tetragonal ZrRhGa5 intermetallic (space group P4/mmm) by DFT-r2SCAN (remark: metallic, and in good metals electrons carry most of the heat) => bulk-to-shear modulus ratio 2.25, speed of sound (longitudinal) 4.98 km s⁻¹, transverse acoustic velocity 2.63 km s⁻¹, average acoustic velocity 2.94 km s⁻¹, Debye temperature (ΘD) 341 K, minimum phonon thermal conductivity 0.87 W m⁻¹ K⁻¹
hexagonal Ca3Ag2AuIn3 intermetallic (space group P-62m) by DFT-r2SCAN (remark: metallic, and in good metals electrons carry most of the heat) => bulk-to-shear modulus ratio 3.19, speed of sound (longitudinal) 3.39 km s⁻¹, transverse acoustic velocity 1.59 km s⁻¹, average acoustic velocity 1.79 km s⁻¹, Debye temperature (ΘD) 185 K, minimum phonon thermal conductivity 0.44 W m⁻¹ K⁻¹
orthorhombic As2 O6 S1 (space group P21212) by r2SCAN+rVV10 => bulk-to-shear modulus ratio 2.06, speed of sound (longitudinal) 3.58 km s⁻¹, transverse acoustic velocity 1.94 km s⁻¹, average acoustic velocity 2.17 km s⁻¹, Debye temperature (ΘD) 268 K, minimum phonon thermal conductivity 0.72 W m⁻¹ K⁻¹
tetragonal Y5CoAg4 intermetallic (space group P4/mmm) by DFT-r2SCAN (remark: metallic, and in good metals electrons carry most of the heat) => bulk-to-shear modulus ratio 2.27, speed of sound (longitudinal) 4.12 km s⁻¹, transverse acoustic velocity 2.17 km s⁻¹, average acoustic velocity 2.43 km s⁻¹, Debye temperature (ΘD) 254 K, minimum phonon thermal conductivity 0.58 W m⁻¹ K⁻¹
hexagonal HfCo6Si4 (hafnium cobalt silicide) (space group P-6m2) by DFT-r2SCAN (remark: metallic, and in good metals electrons carry most of the heat) => bulk-to-shear modulus ratio 1.83, speed of sound (longitudinal) 6.70 km s⁻¹, transverse acoustic velocity 3.77 km s⁻¹, average acoustic velocity 4.19 km s⁻¹, Debye temperature (ΘD) 550 K, minimum phonon thermal conductivity 1.5 W m⁻¹ K⁻¹
monoclinic C4H8Br2CuN2O4 (space group C2/c) by r2SCAN+rVV10 => bulk-to-shear modulus ratio 2.07, speed of sound (longitudinal) 3.71 km s⁻¹, transverse acoustic velocity 2.01 km s⁻¹, average acoustic velocity 2.25 km s⁻¹, Debye temperature (ΘD) 300 K, minimum phonon thermal conductivity 0.87 W m⁻¹ K⁻¹
monoclinic Ti3Ni4P4 (titanium nickel phosphide) (space group Pm) by DFT-r2SCAN (remark: metallic, and in good metals electrons carry most of the heat) => bulk-to-shear modulus ratio 1.80, speed of sound (longitudinal) 7.30 km s⁻¹, transverse acoustic velocity 4.12 km s⁻¹, average acoustic velocity 4.58 km s⁻¹, Debye temperature (ΘD) 579 K, minimum phonon thermal conductivity 1.6 W m⁻¹ K⁻¹
monoclinic Dy2VO5 (dysprosium vanadium oxide) (space group P21/c) by r2SCAN+U => bulk-to-shear modulus ratio 2.43, speed of sound (longitudinal) 5.16 km s⁻¹, transverse acoustic velocity 2.66 km s⁻¹, average acoustic velocity 2.98 km s⁻¹, Debye temperature (ΘD) 373 K, minimum phonon thermal conductivity 1.0 W m⁻¹ K⁻¹
Mg5AuGa2 (space group Pbam) by DFT-r2SCAN (remark: metallic, and in good metals electrons carry most of the heat) => bulk-to-shear modulus ratio 2.34, speed of sound (longitudinal) 4.16 km s⁻¹, transverse acoustic velocity 2.17 km s⁻¹, average acoustic velocity 2.43 km s⁻¹, Debye temperature (ΘD) 270 K, minimum phonon thermal conductivity 0.66 W m⁻¹ K⁻¹
TiNiRhPd (space group Pmmm) by DFT-r2SCAN (remark: metallic, and in good metals electrons carry most of the heat) => bulk-to-shear modulus ratio 1.99, speed of sound (longitudinal) 6.07 km s⁻¹, transverse acoustic velocity 3.33 km s⁻¹, average acoustic velocity 3.71 km s⁻¹, Debye temperature (ΘD) 465 K, minimum phonon thermal conductivity 1.3 W m⁻¹ K⁻¹
monoclinic Mg2 O5 Te1 (space group C2/c) by DFT-r2SCAN => bulk-to-shear modulus ratio 1.88, speed of sound (longitudinal) 7.07 km s⁻¹, transverse acoustic velocity 3.94 km s⁻¹, average acoustic velocity 4.39 km s⁻¹, Debye temperature (ΘD) 586 K, minimum phonon thermal conductivity 1.7 W m⁻¹ K⁻¹
tetragonal Zr3Ru2Pd intermetallic (space group P4/mmm) by DFT-r2SCAN (remark: metallic, and in good metals electrons carry most of the heat) => bulk-to-shear modulus ratio 3.06, speed of sound (longitudinal) 5.23 km s⁻¹, transverse acoustic velocity 2.49 km s⁻¹, average acoustic velocity 2.81 km s⁻¹, Debye temperature (ΘD) 320 K, minimum phonon thermal conductivity 0.84 W m⁻¹ K⁻¹
Cs5CuO2Se (space group P4/mmm) by r2SCAN+rVV10 => bulk-to-shear modulus ratio 2.80, speed of sound (longitudinal) 2.80 km s⁻¹, transverse acoustic velocity 1.38 km s⁻¹, average acoustic velocity 1.55 km s⁻¹, Debye temperature (ΘD) 140 K, minimum phonon thermal conductivity 0.29 W m⁻¹ K⁻¹
AgHf4N3 (space group R-3m) by DFT-r2SCAN (remark: metallic, and in good metals electrons carry most of the heat) => bulk-to-shear modulus ratio 1.83, speed of sound (longitudinal) 5.14 km s⁻¹, transverse acoustic velocity 2.89 km s⁻¹, average acoustic velocity 3.22 km s⁻¹, Debye temperature (ΘD) 399 K, minimum phonon thermal conductivity 1.1 W m⁻¹ K⁻¹
trigonal PtAuBi2 intermetallic (space group P-3m1) by r2SCAN+rVV10 (remark: metallic, and in good metals electrons carry most of the heat) => bulk-to-shear modulus ratio 4.58, speed of sound (longitudinal) 3.04 km s⁻¹, transverse acoustic velocity 1.25 km s⁻¹, average acoustic velocity 1.41 km s⁻¹, Debye temperature (ΘD) 146 K, minimum phonon thermal conductivity 0.37 W m⁻¹ K⁻¹
tetragonal PrMn2Ge2 (praseodymium manganese germanide) (space group I4/mmm) by DFT-r2SCAN (remark: metallic, and in good metals electrons carry most of the heat) => bulk-to-shear modulus ratio 1.46, speed of sound (longitudinal) 4.78 km s⁻¹, transverse acoustic velocity 2.86 km s⁻¹, average acoustic velocity 3.16 km s⁻¹, Debye temperature (ΘD) 351 K, minimum phonon thermal conductivity 0.81 W m⁻¹ K⁻¹; vs lab value: Debye temperature = 306 K (polycrystal, calorimetric, heat capacity)